C₂HfSn [P4̄m2, tetragonal] was studied in vdW-DF-cx, where its formation energy equals 0.32 eV per atom.
Within r2SCAN+rVV10, PtBr₂ (platinum(II) bromide) [Pnnm, orthorhombic] is found to have a maximum phonon frequency ω_max at the Gamma point (no NAC) of 240 cm^-1, a wavenumber of the most intense Raman band of 216 cm^-1, a scattering efficiency S of the strongest band at Raman shifts above 50 cm⁻¹ of 4013.8 10⁻⁹ per cm and steradian, a differential Raman cross-section per unit volume summed over all non-LO lines above 50 cm⁻¹ of 7994.6 10⁻⁹ per cm and steradian and an integrated intensity of the dominant Raman line normalised to the sum over all lines above 50 cm⁻¹ (LO lines excluded) of 50 %.
Within PBE+SOC, B3 aluminum antimonide (at 0.5 GPa) is found to have a volume per atom of 30.0 Å^3/atom. In the lab, AlSb (F-43m) at ambient pressure shows a volume of 28.86 Å³/atom (diffraction).
Within r2SCAN+rVV10, pyrite-type SiAs2 [Pa-3] is found to have a calculated density of 5.37 g/cc, a formation energy with respect to competing phases of 107 meV per atom, an atomisation energy per atom of 3.64 eV per atom and a DOS at the Fermi level of 0.15 per eV per atom. When SiAs2 (Pbam) is measured, the density is 4.3 g/cm³.
Within HSE06 hybrid DFT, AsB₂P [Pna2₁, orthorhombic] is found to have a computed Eg^dir of 1.82 eV.
Within r2SCAN, of the electrons alone, at long wavelengths, Na₃PS₄ (sodium thiophosphate) [Pmn2₁, orthorhombic] is found to have a birefringence of 0.018 and a refractive index n of 1.784.
Within r2SCAN meta-GGA, KBi2O2Cl3 [Cmcm] is found to have a calculated density of 5.44 g/cc, a formation energy with respect to competing phases of 43 meV per atom and an atomisation energy per atom of 3.45 eV per atom.
Within DFT (PBE), ordered CuBr₀.₇₅Cl₀.₂₅ [P4̄3m, cubic] is found to have a longitudinal wave speed cL in a polycrystal of 3.490 km s⁻¹, an aggregate shear-wave velocity VS of 1.562 km s⁻¹ and a θD from elastic constants of 185.7 K.
HfSiSe (hafnium silicon selenide) [P4/nmm, tetragonal] was studied in PET-OMAD-S (machine-learned potential), where its G_VRH equals 74.97 GPa, its E_Hill equals 184.8 GPa, its elastic modulus C11 equals 212.3 GPa, its elastic modulus C12 equals 84.12 GPa, its elastic modulus C13 equals 77.95 GPa and its elastic modulus C33 equals 148.2 GPa.
Within r2SCAN+rVV10, Al₂As₄CdSi [I4̄2m, tetragonal] is found to have a volume per atom of 23.1 Å^3/atom.
Within r2SCAN+rVV10, F₉Pb₃Tl [R3̄, rhombohedral] is found to have a calculated density of 8.13 g/cc and an atomisation energy per atom of 3.91 eV per atom.
Within DFT (PBEsol), TlGeI3 [R3m] is found to have a hole effective mass (harmonic mean over directions) of 0.074 mₑ.